Computed values

Compound  Space group  Case  Method  Remark  Result  experimental value
scandium(III) selenide (Sc2Se3)  P-31c, No. 163  -  r²SCAN  -  average Bader volume per Sc atom 10.8 Å3; average Bader volume per Se atom 33.9 Å3  -
ScCoC2  P4/nmm, No. 129  -  revTPSS  doubtful: it includes the strain energy of another functional's geometry  E_f -0.44 eV/atom  -
CsCO  I4/mmm, No. 139  -  HSE06  -  computed smallest valence-to-conduction band separation at the same k-point 3.68 eV; computed fundamental gap including spin–orbit effects 3.66 eV  -
P42/mmc PtS(112) on P4/nmm PrOI(001)  -  -  r2SCAN+rVV10  -  interfacial work of separation 0.382 J/m²; shortest interfacial contact distance 2.79 angstrom; dipole-induced potential shift at the interface 0.963 eV  -
Co19Ir5  P-6m2  -  r²SCAN  -  calculated density 12.40 g/cc; cohesive energy (E_coh) 5.21 eV/atom; density of states at the Fermi energy 0.77 per eV per atom  -
digallium pentatelluride (Ga2Te5)  Cmc21, No. 36  ultrathin sheet, 1 layer thick  r2SCAN+D3(BJ)  -  surface ionization potential 5.14 eV  -
Bi2Se2S  R-3m, No. 166  Vac_S⁰, S-rich limit  r2SCAN+rVV10  -  formation energy before geometry optimization 2.32 eV; net moment change 0.0 μ_B  -
AgBSe2  C2/c, No. 15  -  HSE06 + spin-orbit coupling  -  Seebeck coefficient S of the undoped material in its most conductive direction at 900 K 231 uV/K; S (undoped, second-best conducting axis, 900 K) 130 uV/K; Seebeck coefficient S of the undoped material at 900 K along the principal axis of lowest conductivity -288 uV/K  -
Ce2Br2Cl3  C2/m, No. 12  -  r2SCAN+U shifted to the HSE06 gap  -  long-wavelength refractive index 2.36; electronic dielectric constant 5.59; n(589 nm) 1.92; optical anisotropy Δn in the long-wavelength limit 0.856; birefringence at 589 nm 0.724; direct absorption onset at α = 1 μm⁻¹ 1.15 eV  -
Y3SnC  Pm-3m, No. 221  -  r²SCAN  -  mean atoms-in-molecules (AIM) charge on Y 1.57 e; mean atoms-in-molecules (AIM) charge on Sn -2.31 e; mean atoms-in-molecules (AIM) charge on C -2.40 e  -
CsZn2ScBr8  R-3, No. 148  -  r2SCAN+rVV10  -  centre of gravity of the occupied Br 4p states with respect to the top of the valence band -1.85 eV  -
CuCo3S8  R-3, No. 148  -  r²SCAN  -  net spin moment 0.17 μB per atom  -
Sn4AsTeSe2  P2/m, No. 10  -  r2SCAN+rVV10  -  electronic density of states at the Fermi level N(EF) 0.33 per eV per atom  -
NbNiGa  F-43m, No. 216  temp. 300 K  r²SCAN  -  κL 29 W/mK; isotopically pure lattice thermal conductivity 31 W/mK; phonon thermal conductivity for a grain size of 100 nm 17 W/mK; thermal diffusivity of the lattice 12 mm²/s; CV 2.45 MJ/(m³ K); Cv-weighted anharmonic phonon linewidth as % of frequency 0.47  -
Pu2BrF4  R-3m, No. 166  -  r2SCAN+U  -  magnetisation μ0M 1.05 T; spin polarization of the density of states at the Fermi level 100 %  -
RuPtCoNi2Al3  R3m, No. 160  2/2 superlattice  HISS  -  computed energy band gap 0.00 eV  -
Ba2WMoO8  I-4, No. 82  temp. 300 K  r²SCAN  -  median mean free path of heat-carrying phonons 20 nm; thermal-conductivity-weighted median phonon group velocity 2.0 km s⁻¹; median lifetime of heat-carrying phonons 8.3 ps  -
MoNi5  P-62m, No. 189  -  r²SCAN  -  L* 84; CIELAB a* -1; color parameter b* -4; CIE 1976 a,b chroma 4  -
fluorosulfuryl azide (N3SO2F)  Cc, No. 9  -  r2SCAN+rVV10  -  bulk modulus B 13 GPa  -
Zr2TaRh9  P-3m1, No. 164  -  PBEsol  -  electronic DOS in a window of about ±0.4 eV centered on the Fermi energy 0.795 states/eV per atom; GH 142.2 GPa; Hill-averaged Young's modulus 359.9 GPa; highest zone-center phonon frequency of the computed cell 243.1 cm-1; E_mix (ref. TaRh3 and ZrRh3, both Pm-3m) -4.679 meV per atom; νH 0.265  -
EuTiO3Br  C2/m, No. 12  -  HSE06  -  computed smallest valence-to-conduction band separation at the same k-point 2.62 eV  -
Ra2Ca2Sb2O  I4/mmm  -  r2SCAN+rVV10  -  electron DOS mass mde 0.30 m_e; 300 K effective density of conduction-band states NC 4.1e+18 cm^-3; energy offset of the second conduction band from the first 0.93 eV; hole effective mass mh* 0.30 m_e; density-of-states mass md* for holes 0.73 m_e; effective density of states for holes at room temperature 1.6e+19 cm^-3  -
ScZrNi4Al2  P-6m2, No. 187  (0001) facet, Sc-terminated, with Ni beneath  r²SCAN  -  work function φ 2.51 eV  -
YMn2GeSi  I4mm, No. 107  -  HSE06  -  computed energy band gap 0.00 eV  -
(NH4)2ReBr6  Fm-3m  -  r2SCAN+rVV10  -  maximum sphere-projected spin moment 1.96 μ_B  -
hexagonal barium aluminate  P63, No. 173  temperature: 600  Boltzmann equation in PET-MAD, on a structure that the potential relaxed and DFT didn't  -  average phonon linewidth-to-frequency ratio at 600 K from the Boltzmann transport equation with a machine-learned interatomic potential 13.10 %  -
Ca4GeSe5  I4  (100) surface, ending in half a plane of GeSe over CaSe, from the bulk band edges  HSE06  -  surface EA 2.27 eV  -
C2/c LaNbO4(110) covered by I4/mcm Cr5B3(112)  -  -  r2SCAN+rVV10 with HSE06 band edges  this method failed a lab check: a barrier's change between two metals on one substrate  barrier height ΦBn 0.92 eV; barrier height ΦBp 4.34 eV  -
Zr2Al3  Cmcm, No. 63  -  PBEsol  -  E_f -0.47 eV/atom  Zr2Al3 (orthorhombic Zr2Al3 type (oF40), Fdd2): formation enthalpy = -298 kJ/mol (298 K, solution calorimetry in liquid Al)
HfRuAl  P-62m  -  r²SCAN  -  EFG Vzz (Hf) 9.54 ×10²¹ V/m²; asymmetry parameter η of the Hf EFG tensor 0.02; abs(CQ) for Hf 778 MHz; highest-frequency Hf NQR line 167 MHz; EFG Vzz (Al) 1.36 ×10²¹ V/m²; asymmetry parameter η of the Al EFG tensor 0.81  -
ZnInF5·7H2O  P-1, No. 2  -  r2SCAN+rVV10  -  mh* at 3° from [1−10] 20 m_e; mh* at 16° from [10−1] 23 m_e; mh* at 14° from [111] 47 m_e  -
AlHf2Ti  P4/mmm, No. 123  -  HSE06  -  lowest q = 0 optical phonon frequency ν_opt (minus sign if imaginary) 93.02 cm-1  -